{"compound": "SrCaGe", "space_group": "Pnma", "method": "r2SCAN+SOC", "remark": "The undoped crystal's own electrons and holes change the coefficient by 10 μV/K or more up to 10¹⁸ per cm³ at 600 K and up to 10¹⁹ at 900 K, and the second set's often at heavier doping and lower temperature too. Those values, of which some even have their sign reversed, hang on the gap, and on giving electrons and holes the same relaxation time. r2SCAN usually makes a gap too narrow", "intrinsic a-axis conductivity normalised by the relaxation time τ at 600 K [×10¹⁸ per Ω m s]": 0.0042, "intrinsic a-axis conductivity normalised by the relaxation time τ at 900 K [×10¹⁸ per Ω m s]": 0.074, "undoped electrical conductivity over relaxation time along the b axis at 600 K [×10¹⁸ per Ω m s]": 0.012, "undoped electrical conductivity over relaxation time along the b axis at 900 K [×10¹⁸ per Ω m s]": 0.22, "undoped conductivity σ along lattice vector c divided by scattering time τ at 600 K [×10¹⁸ per Ω m s]": 0.0025, "undoped conductivity σ along lattice vector c divided by scattering time τ at 900 K [×10¹⁸ per Ω m s]": 0.053}
{"compound": "FeRh3Al2", "space_group": "P4/mmm", "method": "DFT-PBEsol", "lowest zone-center optical phonon frequency (negative if imaginary) [cm^-1]": 118.7}
{"compound": "Heusler Co₂TiSn(110) surface", "space_group": "Fm-3m", "method": "DFT-r2SCAN", "E_vac − EF [eV]": 4.49}
{"compound": "sphalerite-type cadmium telluride", "system": "cadmium on the tellurium site", "method": "r2SCAN+rVV10 with HSE06 band edges", "remark": "further charges may be stable", "E_ZPL (hole capture, initial charge 0) [eV]": 0.85, "lattice reorganization energy λ (h⁺ capture, initial q = 0) [eV]": 0.51, "average vibrational quantum for hole capture by a center of charge 0 [meV]": 8, "Huang–Rhys factor S (lower bound, hole capture, q = 0)": 62.7, "classical hole capture barrier (q = 0) [eV]": 0.06}
{"compound": "Y2NiZnC", "space_group": "P4/mmm", "method": "DFT-r2SCAN", "mean Bader atomic volume of yttrium [Å³]": 16.1, "mean Bader atomic volume of nickel [Å³]": 17.4, "mean Bader atomic volume of zinc [Å³]": 27.3, "mean Bader atomic volume of carbon [Å³]": 13.7}
{"compound": "Cs₂Sn(IO₃)₆", "space_group": "R-3", "method": "DFT-r2SCAN", "one-dimensional r.m.s. amplitude of vibration of cesium atoms at 0 K [Å]": 0.045, "one-dimensional r.m.s. amplitude of vibration of tin atoms at 0 K [Å]": 0.035, "one-dimensional r.m.s. amplitude of vibration of iodine atoms at 0 K [Å]": 0.038, "one-dimensional r.m.s. amplitude of vibration of oxygen atoms at 0 K [Å]": 0.069}
{"compound": "Sb2C4O5F12", "space_group": "C2/c", "method": "r2SCAN+rVV10", "average net Bader charge per Sb atom [e]": 3.28, "average net Bader charge per C atom [e]": 1.91, "average net Bader charge per O atom [e]": -1.22, "average net Bader charge per F atom [e]": -0.67}
{"compound": "KNiO₂", "space_group": "C2/c", "method": "r2SCAN+U", "bulk modulus K [GPa]": 36}
{"compound": "Zr₃Pd₂NiAl₃", "space_group": "P-62m", "system": "ε = +1% along [11-20], all other strain components zero", "method": "DFT-r2SCAN", "mean nearest-neighbor separation [Å]": 2.642, "shortest center-to-vertex distance in the Ni coordination polyhedron [Å]": 2.468, "maximum distance from Ni to its first-shell neighbors [Å]": 2.476}
{"compound": "rock salt-type ZrN(001) covered by Sr(001)", "method": "r2SCAN+rVV10", "W_sep [J/m2]": 0.89, "min(W_sep, 2γ_metal) [J/m2]": 0.84, "Young contact angle θY [degrees]": 0, "interfacial separation [Å]": 2.81}
{"compound": "BAl₃N₃Sb", "space_group": "P3m1", "method": "r2SCAN+rVV10", "lowest zone-center optical phonon frequency (negative if imaginary) [cm^-1]": 45.33}
{"compound": "TlSeS", "space_group": "P2₁/c", "method": "DFT-PBEsol", "calculated energy gap [eV]": 0.59}
{"compound": "TlGaSe2", "space_group": "I4/mcm", "method": "r2SCAN+rVV10", "distance to the convex hull [meV/atom]": 0.0, "cohesive energy [eV per atom]": 3.37, "volumetric mass density [g/cm3]": 6.94, "ΔEf with SOC [eV per atom]": -0.637, "observed": "density 6.72 g/cm³ (TlSe type, high-pressure form II, directly measured density)"}
{"compound": "CaMgSi", "space_group": "Pnma", "method": "SCAN", "length of lattice vector a [Å]": 7.452, "b lattice parameter [Å]": 4.409, "cell length c [Å]": 8.236, "observed": "a = 7.475, b = 4.427, c = 8.315 Å (296 K, diffraction, on the paper's own axes)"}
{"compound": "Hf2FeNiBi2", "space_group": "I-42d", "method": "DFT-r2SCAN", "average on-site force constant of Hf [N/m]": 169, "average on-site force constant of Fe [N/m]": 184, "average on-site force constant of Ni [N/m]": 137, "average on-site force constant of Bi [N/m]": 186}
{"compound": "Rb₂BaV₃F₁₂", "space_group": "C2/m", "method": "r2SCAN+U", "closest V–F contact distance [Å]": 1.88, "closest Ba–F contact distance [Å]": 2.64, "closest Rb–F contact distance [Å]": 2.68}
{"compound": "pyrite-type PtSb2", "space_group": "Pa-3", "method": "PBE+D3", "rigidity modulus μ of the isotropic aggregate [GPa]": 61.7, "Young's modulus of a randomly oriented polycrystal [GPa]": 158, "isotropic Poisson's ratio": 0.277, "stiffness matrix element C11 [GPa]": 233, "stiffness matrix element C12 [GPa]": 60.3, "stiffness matrix element C13 [GPa]": 60.3, "observed": "C11 260 GPa (pyrite, single crystal, 298 K, ultrasonic pulse-echo), C12 68 GPa (pyrite, single crystal, 298 K, ultrasonic pulse-echo)"}
{"compound": "CaAg₁₀Zn₂", "space_group": "Fmmm", "method": "DFT-r2SCAN", "C11 [GPa]": 138, "C12 [GPa]": 67.1, "C13 [GPa]": 60.6, "C22 [GPa]": 119, "C23 [GPa]": 85.0, "C33 [GPa]": 120}
{"compound": "Mg3Au2Bi", "space_group": "P4/mmm", "method": "DFT-r2SCAN", "EFG tensor eigenvalue Vzz for Bi [×10²¹ V/m²]": -28.1, "EFG asymmetry parameter η at the Bi site": 0.00, "Bi quadrupolar coupling magnitude [MHz]": 287, "highest NQR transition frequency for Bi [MHz]": 47.9}
{"compound": "Ru₅Cu₃", "space_group": "Amm2", "method": "DFT (LDA)", "near-Fermi-level density of states (DOS, window half-width ≈ 0.2 eV) [states/eV per atom]": 1.117}
{"compound": "VCu3", "space_group": "I4/mmm", "system": "on the lattice of VNi3", "method": "PBEsol+DMFT", "largest screened d-shell local moment in the paramagnetic phase [Bohr magnetons]": 2.229, "largest instantaneous d-shell magnetic moment [Bohr magnetons]": 2.774}
{"compound": "magnesium indium telluride", "space_group": "P-42m", "method": "DFT-PBEsol", "E_form [eV per atom]": -0.43}
{"compound": "Ca₄SbAsO", "space_group": "I4mm", "method": "DFT-r2SCAN", "remark": "signs depend on the cell's orientation", "Pockels coefficient r13 [pm/V]": 1.55, "Pockels coefficient r51 [pm/V]": 0.33, "Pockels coefficient r33 [pm/V]": -0.27}
{"compound": "AgGa₅", "space_group": "Cmmm", "method": "DFT-r2SCAN", "n(Ag 4d) per atom summed over filled states": 9.7, "band center ε_4d − EF of occupied Ag states [eV]": -5.32, "n(Ga 4s) per atom summed over filled states": 1.2, "band center ε_4s − EF of occupied Ga states [eV]": -5.34, "n(Ga 4p) per atom summed over filled states": 1.9, "band center ε_4p − EF of occupied Ga states [eV]": -4.37}
{"compound": "MnPd₈Ge₂", "space_group": "Cm", "method": "DFT-r2SCAN", "average net Bader charge per Mn atom [e]": 0.95, "average net Bader charge per Pd atom [e]": -0.25, "average net Bader charge per Ge atom [e]": 0.53}
{"compound": "Cu₅Zn₂Ge", "space_group": "I4/mmm", "method": "DFT-r2SCAN", "Cu-3d N(EF) per eV per Cu atom": 0.083, "Zn-3d N(EF) per eV per Zn atom": 0.006, "Ge-4s N(EF) per eV per Ge atom": 0.060, "Ge-4p N(EF) per eV per Ge atom": 0.48}
{"compound": "NaSn5", "space_group": "P-421m", "method": "DFT-r2SCAN", "volume-specific absorption cross-section σ_abs/V of a small sphere in H₂O (400–700 nm) [μm²/μm³]": 12, "volume-specific absorption cross-section σ_abs/V of a small sphere in H₂O (700–1350 nm) [μm²/μm³]": 5.3}
{"compound": "MgZnS2", "space_group": "P-4m2", "system": "Mg vacancy", "method": "r2SCAN with HSE06 band edges", "remark": "further charges may be stable", "number of unpaired electrons (q = +3)": 1, "number of unpaired electrons (q = +2)": 0.00, "number of unpaired electrons (q = 0)": 0.00, "number of unpaired electrons (q = -1)": 1, "number of unpaired electrons (q = -2)": 0.00}
{"compound": "NiTa₃S₆(0001) surface", "space_group": "P6₃22", "system": "outermost layer half a layer of Ni, subsurface 3 S", "method": "DFT-r2SCAN", "displacement of surface nickel atoms away from the middle of the slab [Å]": -0.48}
{"compound": "Co₄Rh₅", "space_group": "I4/mmm", "method": "DFT-r2SCAN", "interband imaginary permittivity ε″ at 3 eV": 15, "interband imaginary permittivity ε″ at 5 eV": 5.2}
{"compound": "CaAuGa₄", "space_group": "Cmcm", "method": "DFT-r2SCAN", "energy width ΔE of the hyperbolic window [eV]": 0.00, "average interband ε₂ between 800 and 2500 nm": 61}
{"compound": "SrMg₂AuSi", "space_group": "I4mm", "method": "DFT-r2SCAN", "closest Au–Si contact distance [Å]": 2.51, "closest Mg–Si contact distance [Å]": 2.75, "closest Sr–Si contact distance [Å]": 3.36}